First-principles data

## LaTaCuSi in Pmma
r²SCAN results
cell volume per atom: 20.5 Å³/atom

## ZnHg3S2Te2 in P3m1, +2.4% isotropic strain within the (0001) plane
r²SCAN results
lattice parameter a: 4.439 Å
lattice parameter c: 14.02 Å
D_calc: 6.848 g/cm3
mean NN distance: 2.575 Å
d_min(Te–first shell): 2.697 Å
maximum distance from Te to its first-shell neighbors: 2.829 Å

## Pr2TmCuS5 in Cmc21
r²SCAN results
formation energy: -2.04 eV/atom

## kilchoanite (tricalcium disilicate)
GW (G₀W₀@r2SCAN) results
computed smallest direct gap: 7.81 eV
QP weight at the VBM: 0.80
spectral weight of the quasiparticle peak at the CBM: 0.87

## VNb14Ti in P4/mmm
r²SCAN results
slope of ln(magnetic moment) vs. ln(volume): 2.53
bulk modulus: 165 GPa

## Yb2PdGe6 in Amm2
r²SCAN results
zz component of the Pd electric-field-gradient tensor in its principal axis system: -5.61 ×10²¹ V/m²
(V_xx − V_yy)/V_zz at the Pd site: 0.58
magnitude of C_Q(Pd): 89.6 MHz
highest nuclear quadrupole resonance frequency of palladium: 25.4 MHz

## GaCdAgTe3 in Cm, holes
HSE06 with spin–orbit coupling results
maximum PF/τ at 300 K: 5.6 ×10¹⁰ W/(m K² s)
maximum PF/τ at 600 K: 16 ×10¹⁰ W/(m K² s)
maximum PF/τ at 900 K: 27 ×10¹⁰ W/(m K² s)

## Co4FeV3 in Amm2
r²SCAN results
plasma frequency: 2.77 eV
v_F,rms: 2.44 ×10⁵ m/s
bulk resistivity × electron mean free path: 17.4 ×10⁻¹⁶ Ω m²
minimum plasma frequency: 2.52 eV
maximum plasma frequency: 2.91 eV
resistivity × MFP along the best axis: 16.6 ×10⁻¹⁶ Ω m²

## orthorhombic distrontium silicide, electrons
r2SCAN with spin–orbit coupling results
remark: The undoped crystal's own electrons and holes change the coefficient by 10 μV/K or more up to 10¹⁹ per cm³ at 900 K, and the second set's often at heavier doping and lower temperature too. Those values hang on the gap, and on giving electrons and holes the same relaxation time. r2SCAN usually makes a gap too narrow
maximum PF/τ at 600 K: 22 ×10¹⁰ W/(m K² s)
maximum PF/τ at 900 K: 35 ×10¹⁰ W/(m K² s)

## AlTi3N(310) in Pm-3m
r²SCAN results
specific surface energy: 2.23 J/m^2

## Li2Rb2GeS4 in C2/c
r2SCAN+rVV10 results
computed band gap E_g: 3.12 eV

## Pu2CsCl5 in Immm
r2SCAN+rVV10 results
electron band mass: 0.79 m_e

## ZnKFr2F6 in Fm-3m
r²SCAN results
average net Bader charge per Fr atom: 0.94 e
average net Bader charge per K atom: 0.89 e
average net Bader charge per Zn atom: 1.70 e
average net Bader charge per F atom: -0.74 e

## Al3AsSb2 in P63mc
r²SCAN results
minimum optical phonon frequency ω_min at the Γ point (imaginary modes negative): 35.66 cm^-1
κ_l,avg (300 K): 34.42 W/(m·K)
phonon thermal conductivity perpendicular to the c-axis at 300 K: 39.01 W/(m·K)
lattice thermal conductivity κ_L along c at 300 K: 25.24 W/(m·K)
lattice thermal conductivity (κ_xx + κ_yy + κ_zz)/3 at 300 K with one isotope per element: 35.23 W/(m·K)

## MoCa2O4 in Pbca
r2SCAN+U shifted to the HSE06 gap results
computed absorption onset relative to the band gap: 0.22 eV
energy at which direct absorption first reaches 10 per micrometre: 3.01 eV
direct absorption coefficient at 589 nm: 2.5 per μm
theoretical maximum power conversion efficiency of a 0.5 μm thick solar cell from direct absorption: 13.3 %

## Sc2P3N7 in P-421m
r²SCAN results
refractive index for light polarized perpendicular to the c axis: 2.315
n (E ∥ c): 2.391

## AgCu in P4/nmm, He at an interstitial site (He_i)
r²SCAN results
relaxation volume Ω_rel of an interstitial helium atom: 16.8 Å³
change in total cell magnetisation on addition of one helium atom: 0.00 Bohr magnetons

## PtCu3 in Pmm2
HSE results
electronic density of states near the Fermi level (within about 0.2 eV): 0.233 states/eV per atom
average electron speed at the Fermi level: 8.459 10⁵ m/s

## GaAu6Cr in Fmmm
r²SCAN results
zz component of the Cr electric-field-gradient tensor in its principal axis system: -1.14 ×10²¹ V/m²
(V_xx − V_yy)/V_zz at the Cr site: 0.78
magnitude of C_Q(Cr): 4.13 MHz
highest nuclear quadrupole resonance frequency of chromium: 2.26 MHz
zz component of the Ga electric-field-gradient tensor in its principal axis system: -1.83 ×10²¹ V/m²
(V_xx − V_yy)/V_zz at the Ga site: 0.99

## iron phosphate (FePO4) in P-1
r2SCAN+U results
mean Fe spin moment together with the spin it induces in its surroundings: 5 Bohr magnetons

## Mg2Si2As3P in C2
r2SCANh results
static k value: 10.2

## orthorhombic CuSrO2, P = 10 GPa
WC results
computed band gap E_g: 0.00 eV
measured: CuSrO2 (Cmcm): optical gap 1.42 eV (roughly, for light polarised along the Cu–O chains, at 300 K, by optical absorption and photoreflectance, on a single crystal)

## BaMg6Tl2 in P4/mmm
r²SCAN results
average interband dielectric loss factor ε″ over the 800–2500 nm band: 41

## HfAu3 in I4/mmm
r²SCAN results
resistivity–mean free path product along the worst axis: 16.4 ×10⁻¹⁶ Ω m²